Calculated properties

When As₅H₃S₄ (space group No. 1) is calculated with DD-RSH-CAM with spin-orbit coupling, the calculated band gap is 3.52 eV. We ran DFT (r2SCAN) on GeHf₂ (space group No. 189) and found that its calculated band gap is 0.00 eV. Experiment gives GeHf2 (I4/mcm) a band gap of 0 eV (metallic, no gap). When a random mixed crystal of SrAs₁.₅Ru₀.₅O₆ (space group No. 162) is calculated with hybrid DFT (HSE06), the calculated band gap is 2.36 eV. We ran HSE06+D3 on rock-salt SSr and found that its calculated band gap is 3.36 eV. Experimentally, it has a band gap of 4.32 eV (an indirect gap, at an unstated temperature).